BaSn$_{3}$Te$_{2}$S$_{2}$ (Pm, #6); r2SCAN; calculated direct gap E$_{g}$^dir 0.15 eV
RbSrBi (P4/nmm, #129); r2SCAN; calculated direct gap E$_{g}$^dir 1.19 eV
3R-WSe$_{2}$; HSE06; calculated direct gap E$_{g}$^dir 2.03 eV; vs observed: WSe2 (P63/mmc): smallest direct gap = 1.62 eV (300 K, piezoreflectance)
BaCu2O2 (I41/amd); HSE06; calculated direct gap E$_{g}$^dir 2.58 eV
AsS3 (C2); HSE06; calculated direct gap E$_{g}$^dir 3.12 eV
half-Heusler NbRuSb (F$\bar{4}$3m, #216); HSE06; calculated direct gap E$_{g}$^dir 2.33 eV
LiMgAs (R$\bar{3}$m, #166); HSE06; calculated direct gap E$_{g}$^dir 2.62 eV
HgIF (P4/nmm, #129); HSE06; calculated direct gap E$_{g}$^dir 0.50 eV